Calculated properties

Calculations on EuBiGeO6 (space group P312, no. 149) with the Hubbard-I limit (on PBEsol, with multiplets scaled to measurement) yield a charge-transfer energy from the filled bands to the 4f shell of 3.2 eV and a valence of the lanthanide in the Hubbard-I limit of 3.